- MgCO<sub>3</sub> (magnesium carbonate) [P321, no. 150]: PBEsol lowest ω<sub>opt</sub>(Γ) (< 0 if imaginary) 126.2 cm⁻¹, orientation-averaged phonon thermal conductivity at 300 K 9.083 W/(m K), κ<sub>ph</sub>(300 K) perpendicular to the c axis 9.547 W/(m K), lattice contribution to the c-axis thermal conductivity at 300 K 8.157 W/(m K), direction-averaged lattice contribution to the thermal conductivity at 300 K with every element isotopically pure 9.174 W/(m K) [experiment: MgCO3 (R-3c): thermal conductivity 7.95 W/(m K) (polycrystal, 99% dense, 308 K, measured on a machined disk); MgCO3 (magnesite, R-3c): thermal conductivity 5.83 W/(m K)]
- ordered SnS<sub>0.5</sub>Se<sub>0.25</sub>Te<sub>0.25</sub> [Cm, no. 8]: r²SCAN lowest ω<sub>opt</sub>(Γ) (< 0 if imaginary) 41.90 cm⁻¹
- ordered Ga<sub>0.75</sub>Al<sub>0.25</sub>P<sub>0.25</sub>Sb<sub>0.75</sub> [Amm2, no. 38]: PET-OMat-S (machine-learned potential) lowest ω<sub>opt</sub>(Γ) (< 0 if imaginary) 36.45 cm⁻¹
- Sc<sub>2</sub>O<sub>2</sub>S (scandium oxysulfide) [P-3m1, no. 164], -1.5% uniaxial strain parallel to [0001]: r²SCAN lowest ω<sub>opt</sub>(Γ) (< 0 if imaginary) 201.1 cm⁻¹, orientation-averaged phonon thermal conductivity at 300 K 16.42 W/(m K), κ<sub>ph</sub>(300 K) perpendicular to the c axis 17.97 W/(m K), lattice contribution to the c-axis thermal conductivity at 300 K 13.31 W/(m K), direction-averaged lattice contribution to the thermal conductivity at 300 K with every element isotopically pure 16.57 W/(m K)
- Be3HgTe4 [P-43m]: PBEsol lowest ω<sub>opt</sub>(Γ) (< 0 if imaginary) 50.52 cm⁻¹
- ScLi<sub>2</sub>O<sub>6</sub>I [R-3, no. 148], at a pressure of 8 GPa: r²SCAN lowest ω<sub>opt</sub>(Γ) (< 0 if imaginary) 140.8 cm⁻¹, average high-frequency dielectric constant 3.715, directionally averaged long-wavelength refractive index 1.927, optical anisotropy Δn (n<sub>e</sub> − n<sub>o</sub>) 0.031
- ordered Ga<sub>2</sub>CS<sub>0.5</sub>Se<sub>0.5</sub> [I-4, no. 82]: PET-OMAD-S (machine-learned potential) lowest ω<sub>opt</sub>(Γ) (< 0 if imaginary) 104.1 cm⁻¹
- Au<sub>2</sub>Hf [I4/mmm, no. 139]: HSE06 lowest ω<sub>opt</sub>(Γ) (< 0 if imaginary) 94.86 cm⁻¹
- PdSr [R-3m, no. 166], using the SrCu cell parameters: r²SCAN lowest ω<sub>opt</sub>(Γ) (< 0 if imaginary) 74.51 cm⁻¹
- NiSi2 [Fm-3m], +2.25% biaxial strain in the (110) plane: HISS lowest ω<sub>opt</sub>(Γ) (< 0 if imaginary) 289.5 cm⁻¹
- Pd<sub>2</sub>ScY [Fm-3m, no. 225]: r²SCAN lowest ω<sub>opt</sub>(Γ) (< 0 if imaginary) 67.36 cm⁻¹, electronic mean free path ℓ at 300 K 6.896 nm
- IrSb [P63/mmc], +3.6% uniaxial strain along [1-100]: PBEsol lowest ω<sub>opt</sub>(Γ) (< 0 if imaginary) 12.09 cm⁻¹
- La2TlTe [Cmcm]: PBEsol lowest ω<sub>opt</sub>(Γ) (< 0 if imaginary) 30.22 cm⁻¹
- BaTiS<sub>3</sub> (barium titanium sulfide) [Cmmm, no. 65]: PET-OMat-S (machine-learned potential) lowest ω<sub>opt</sub>(Γ) (< 0 if imaginary) -149.8 cm⁻¹
- BaNiSn2 [R-3m]: HSE06 lowest ω<sub>opt</sub>(Γ) (< 0 if imaginary) 81.83 cm⁻¹
- ordered InP<sub>0.5</sub>As<sub>0.5</sub> [I-42d, no. 122]: PBEsol lowest ω<sub>opt</sub>(Γ) (< 0 if imaginary) 54.60 cm⁻¹, orientation-averaged phonon thermal conductivity at 300 K 34.12 W/(m K), κ<sub>ph</sub>(300 K) perpendicular to the c axis 33.64 W/(m K), lattice contribution to the c-axis thermal conductivity at 300 K 35.08 W/(m K), direction-averaged lattice contribution to the thermal conductivity at 300 K with every element isotopically pure 34.23 W/(m K)
- TaAlPb<sub>2</sub>O<sub>6</sub> [Fm-3m, no. 225], at a pressure of 6 GPa: SevenNet-0 (machine-learned potential) lowest ω<sub>opt</sub>(Γ) (< 0 if imaginary) -37.89 cm⁻¹
- L12 Pd<sub>3</sub>Fe, at a pressure of 7.5 GPa: HSE06 lowest ω<sub>opt</sub>(Γ) (< 0 if imaginary) 145.6 cm⁻¹
- InLi<sub>2</sub>BS<sub>4</sub> [I-4, no. 82]: PBEsol lowest ω<sub>opt</sub>(Γ) (< 0 if imaginary) 106.2 cm⁻¹, average high-frequency dielectric constant 5.393, directionally averaged long-wavelength refractive index 2.322, optical anisotropy Δn (n<sub>e</sub> − n<sub>o</sub>) 0.081
- ordered ZnS<sub>0.75</sub>Te<sub>0.25</sub> [Amm2, no. 38]: PBEsol lowest ω<sub>opt</sub>(Γ) (< 0 if imaginary) 46.94 cm⁻¹
- FeCuN [P4/nmm], at 8 GPa: HSE06 lowest ω<sub>opt</sub>(Γ) (< 0 if imaginary) 87.09 cm⁻¹
- AgPtZr<sub>4</sub> [P4/mmm, no. 123]: HSE06 lowest ω<sub>opt</sub>(Γ) (< 0 if imaginary) 77.68 cm⁻¹
- Al<sub>2</sub>GaIn<sub>3</sub>N<sub>6</sub> [P3m1, no. 156], (0001) plane strained biaxially by +2.4%, remaining dimensions unchanged: PBEsol lowest ω<sub>opt</sub>(Γ) (< 0 if imaginary) 56.34 cm⁻¹
- In3Al3P2Sb4 [P3m1], at 3 GPa: PBEsol lowest ω<sub>opt</sub>(Γ) (< 0 if imaginary) 24.76 cm⁻¹
- ZnSe (zinc selenide) [P3m1, no. 156], biaxially strained by +1% in the (0001) plane: PBEsol lowest ω<sub>opt</sub>(Γ) (< 0 if imaginary) 25.46 cm⁻¹
- Si2SnGe [Cc], -1% uniaxial strain along [001]: HSEsol lowest ω<sub>opt</sub>(Γ) (< 0 if imaginary) 77.99 cm⁻¹
- gray arsenic, uniaxial [11-20] strain of -3%, laterally clamped: HSE06+D3(BJ) lowest ω<sub>opt</sub>(Γ) (< 0 if imaginary) 188.3 cm⁻¹
- LiScRhP [F-43m]: PET-MAD-S 1.6 (machine-learned potential) lowest ω<sub>opt</sub>(Γ) (< 0 if imaginary) 165.8 cm⁻¹
- ordered RbCl<sub>0.25</sub>Br<sub>0.75</sub> [Pm-3m, no. 221]: HSE06 lowest ω<sub>opt</sub>(Γ) (< 0 if imaginary) 34.65 cm⁻¹
- NiCu<sub>2</sub>Pt<sub>5</sub> [R-3m, no. 166]: MACE-MPA-0 (machine-learned potential) lowest ω<sub>opt</sub>(Γ) (< 0 if imaginary) 46.13 cm⁻¹
- Ni2PtAl3 [Cmmm], on the lattice of Ni2CuAl3: r²SCAN lowest ω<sub>opt</sub>(Γ) (< 0 if imaginary) 97.27 cm⁻¹
- AlB2-type zirconium diboride, uniaxial [1-100] strain of -2.4%, laterally clamped: PBEsol lowest ω<sub>opt</sub>(Γ) (< 0 if imaginary) 462.2 cm⁻¹